Calculated properties

With r2SCAN, we obtain for BaCu2S2 (No. 139) an isochoric heat capacity (50 K) of 52.0 J/(mol K), an isochoric heat capacity (100 K) of 87.5 J/(mol K), an isochoric heat capacity (200 K) of 112.0 J/(mol K), an isochoric heat capacity (298 K) of 118.5 J/(mol K), an isochoric heat capacity (600 K) of 123.0 J/(mol K) and an isochoric heat capacity (1000 K) of 124.0 J/(mol K).
With r2SCAN, we obtain for Cu6AuGa (No. 187) an energy above hull of 9 meV/atom, a cohesive energy of 3.77 eV/atom, a states at Fermi level of 0.25 per eV per atom, an unenhanced Sommerfeld coefficient of 4.72 mJ/(mol K²), a density of 10.64 g/cm³ and a formation energy with spin-orbit coupling of -0.071 eV/atom.
With PBEsol+DMFT, we obtain for Ti5Co4Pt (No. 123) an electronic heat capacity coefficient γ of 45.10 mJ/(mol K²).
Calculations on Ba2Si (Pnma) with r2SCAN yield an isochoric heat capacity (50 K) of 41.7 J/(mol K), an isochoric heat capacity (100 K) of 60.9 J/(mol K), an isochoric heat capacity (200 K) of 70.8 J/(mol K), an isochoric heat capacity (298 K) of 72.9 J/(mol K), an isochoric heat capacity (600 K) of 74.4 J/(mol K) and an isochoric heat capacity (1000 K) of 74.7 J/(mol K).
Calculations on Mg2SrS3 (No. 164) with PET-OMAD-S (machine-learned potential) yield a lowest optical phonon at the zone centre (negative if imaginary) of 105.0 cm⁻¹, a mean linear thermal expansion coefficient at 300 K of 17.02 10⁻⁶/K, a thermal expansion coefficient across the c axis at 300 K of 19.68 10⁻⁶/K, a thermal expansion coefficient along the c axis at 300 K of 11.71 10⁻⁶/K, a mean Grüneisen parameter at 300 K of 1.773 and a heat capacity at constant pressure at 300 K of 141.78 J/(mol K).
In experiments on ScRu (Pm-3m), the density is 7.4 g/cm³ (B2). Calculations on B2 ScRu (Pm-3m) with r2SCAN yield an energy above hull of 0.0 meV/atom, a cohesive energy of 5.72 eV/atom, a states at Fermi level of 0.76 per eV per atom, an unenhanced Sommerfeld coefficient of 3.60 mJ/(mol K²) and a density of 7.45 g/cm³.
With r²SCAN+rVV10, quasi-harmonic to first order, at constant pressure, with the electrons' part, if any, we obtain for Pd3Hg5Te (No. 115) a heat capacity at constant pressure at 300 K by r2SCAN of 227.7 J/(mol K).
Calculations on Y2Ru3Si5 (No. 128) with r2SCAN yield an energy above hull of 0.0 meV/atom, a cohesive energy of 5.94 eV/atom, a states at Fermi level of 0.24 per eV per atom, an unenhanced Sommerfeld coefficient of 5.6 mJ/(mol K²) and a density of 6.43 g/cm³.
With r²SCAN+rVV10, we obtain for KCeInSe3 (No. 11) an energy above hull of 103 meV/atom, a cohesive energy of 4.14 eV/atom, a states at Fermi level of 0.79 per eV per atom, an unenhanced Sommerfeld coefficient of 11.10 mJ/(mol K²) and a density of 4.79 g/cm³.
Calculations on BaRhCoAs2 (No. 119) with PBEsol+DMFT yield an electronic heat capacity coefficient γ of 16.165 mJ/(mol K²).
With PBEsol+DMFT, we obtain for Ca2Cu3NiAs4 (No. 115) an electronic heat capacity coefficient γ of 11.48 mJ/(mol K²).
Calculations on TaSiC2 (No. 186) with PET-OMAD-S (machine-learned potential) yield a lowest optical phonon at the zone centre (negative if imaginary) of 61.72 cm⁻¹, a mean linear thermal expansion coefficient at 300 K of 1.866 10⁻⁶/K, a mean Grüneisen parameter at 300 K of 0.485, a heat capacity at constant pressure at 300 K of 67.88 J/(mol K) and an entropy at 298.15 K of 65.12 J/(mol K).
With PBEsol+DMFT, we obtain for Co9ZnGa2 (No. 123) an electronic heat capacity coefficient γ of 160.6 mJ/(mol K²).
In the lab, MoB (I41/amd) shows a heat capacity of 39.4 J/(mol K) (polycrystal, 298.16 K, drop calorimetry). Calculations on tetragonal MoB with r2SCAN yield a heat capacity at constant pressure at 300 K of 37.6 J/(mol K), a specific heat at 300 K of 0.353 J/(g K) and an electrons part of heat capacity of 0.4 J/(mol K).
Calculations on Ca3Fe2O7 (No. 4) with r²SCAN, harmonic yield a ratio of the lowest phonon gap's upper edge to its lower (1 if there is no gap) by r2SCAN of 1, a zero-point energy by r2SCAN of 58.4 meV per atom, a vibrational entropy at 298 K by r2SCAN of 241 J/(mol K) and a harmonic heat capacity per volume at 298 K by r2SCAN of 2.98 MJ/(m³·K).
With r2SCAN, we obtain for CuAu6Ge (No. 139) an energy above hull of 77 meV/atom, a cohesive energy of 3.48 eV/atom, a states at Fermi level of 0.29 per eV per atom, an unenhanced Sommerfeld coefficient of 5.36 mJ/(mol K²), a density of 16.33 g/cm³ and a formation energy with spin-orbit coupling of 0.059 eV/atom.
Calculations on PdAu (No. 12) with r2SCAN yield an energy above hull of 20 meV/atom, a cohesive energy of 3.85 eV/atom, a states at Fermi level of 0.53 per eV per atom, an unenhanced Sommerfeld coefficient of 2.52 mJ/(mol K²), a density of 15.56 g/cm³ and a formation energy with spin-orbit coupling of -0.101 eV/atom.
With r²SCAN+U, we obtain for CrVAsO6 (No. 102) an isochoric heat capacity (50 K) of 7.2 J/(mol K), an isochoric heat capacity (100 K) of 39.6 J/(mol K), an isochoric heat capacity (200 K) of 110.7 J/(mol K), an isochoric heat capacity (298 K) of 153.9 J/(mol K), an isochoric heat capacity (600 K) of 202.5 J/(mol K) and an isochoric heat capacity (1000 K) of 216.0 J/(mol K).
With r²SCAN, quasi-harmonic to first order, at constant pressure, with the electrons' part, if any, we obtain for Hf4Sn2CN (No. 164) a heat capacity at constant pressure at 300 K by r2SCAN of 180.0 J/(mol K).
Calculations on MoTiSi3C5 (No. 156) with PBEsol+DMFT yield an electronic heat capacity coefficient γ of 7.03 mJ/(mol K²).
With r2SCAN, we obtain for Sc3RhIn2Al3 (No. 189) an energy above hull of 37 meV/atom, a cohesive energy of 4.36 eV/atom, a states at Fermi level of 0.29 per eV per atom, an unenhanced Sommerfeld coefficient of 6.12 mJ/(mol K²) and a density of 5.21 g/cm³.
With r2SCAN, we obtain for CuRuO3 (No. 204) an energy above hull of 94 meV/atom, a cohesive energy of 4.67 eV/atom, a states at Fermi level of 0.25 per eV per atom, an unenhanced Sommerfeld coefficient of 2.95 mJ/(mol K²) and a density of 7.05 g/cm³.
Measurements on Cu3(CO3)2(OH)2 (P21/c) find a standard entropy of 254.4 J/(mol K) (298.15 K, evaluated compilation). Calculations on Cu3(CO3)2(OH)2 (No. 14) with r2SCAN yield a vibrational entropy (50 K) of 20 J/(mol K), a vibrational entropy (100 K) of 64 J/(mol K), a vibrational entropy (200 K) of 159 J/(mol K), a vibrational entropy (298 K) of 237 J/(mol K), a vibrational entropy (600 K) of 422 J/(mol K) and a vibrational entropy (1000 K) of 584 J/(mol K).
With PBEsol+DMFT, we obtain for TaTiVZrS8 (No. 10) an electronic heat capacity coefficient γ of 60.59 mJ/(mol K²).
With PBEsol, we obtain for Ti2NiPtGe2 (No. 115) a mean linear thermal expansion coefficient at 300 K of 7.539 10⁻⁶/K, a mean Grüneisen parameter at 300 K of 1.547, a heat capacity at constant pressure at 300 K of 138.54 J/(mol K) and an entropy at 298.15 K of 168.72 J/(mol K).
Calculations on BaCa2O3 (No. 164) with r2SCAN yield an isochoric heat capacity (50 K) of 23.4 J/(mol K), an isochoric heat capacity (100 K) of 67.2 J/(mol K), an isochoric heat capacity (200 K) of 115.2 J/(mol K), an isochoric heat capacity (298 K) of 132.0 J/(mol K), an isochoric heat capacity (600 K) of 145.2 J/(mol K) and an isochoric heat capacity (1000 K) of 148.2 J/(mol K).
Experimentally, NbTe2 (C2/m) has a band gap of 0 eV (a metal, no gap) and a Sommerfeld coefficient of 3 mJ/(mol K²). Calculations on monoclinic NbTe2 with r²SCAN+DMFT at 600 K with a fixed double counting, paramagnetic yield a paramagnet's gap by DMFT of 0.0 eV, a mass enhancement by DMFT of 1.10, an electronic heat capacity coefficient γ by DMFT, per formula unit of 2.9 mJ/(mol K²), a largest instantaneous local moment along one axis by DMFT of 1.72 μB and a paramagnet's largest lasting local moment along one axis by DMFT of 0.10 μB.
With r2SCAN, we obtain for V6BP2 (No. 189) an energy above hull of 104 meV/atom, a cohesive energy of 5.32 eV/atom, a states at Fermi level of 0.59 per eV per atom, an unenhanced Sommerfeld coefficient of 12.42 mJ/(mol K²) and a density of 5.90 g/cm³.
With r2SCAN, we obtain for Y4Mg5Sn6 (No. 36) an energy above hull of 14 meV/atom, a cohesive energy of 3.55 eV/atom, a states at Fermi level of 0.10 per eV per atom, an unenhanced Sommerfeld coefficient of 3.6 mJ/(mol K²), a density of 5.01 g/cm³ and a formation energy with spin-orbit coupling of -0.574 eV/atom.
Calculations on Na2MnInCl6 (No. 146) with r²SCAN+U+rVV10 yield an energy above hull of 86 meV/atom, a states at Fermi level of 0.04 per eV per atom, an unenhanced Sommerfeld coefficient of 1.0 mJ/(mol K²) and a density of 2.94 g/cm³.
With r2SCAN, we obtain for CdAs2O6 (P-31m) an isochoric heat capacity (50 K) of 21.6 J/(mol K), an isochoric heat capacity (100 K) of 54.9 J/(mol K), an isochoric heat capacity (200 K) of 115.2 J/(mol K), an isochoric heat capacity (298 K) of 155.7 J/(mol K), an isochoric heat capacity (600 K) of 201.6 J/(mol K) and an isochoric heat capacity (1000 K) of 216.0 J/(mol K).
With PBEsol+DMFT, we obtain for W2Co6AlCu3 (No. 107) an electronic heat capacity coefficient γ of 79.54 mJ/(mol K²).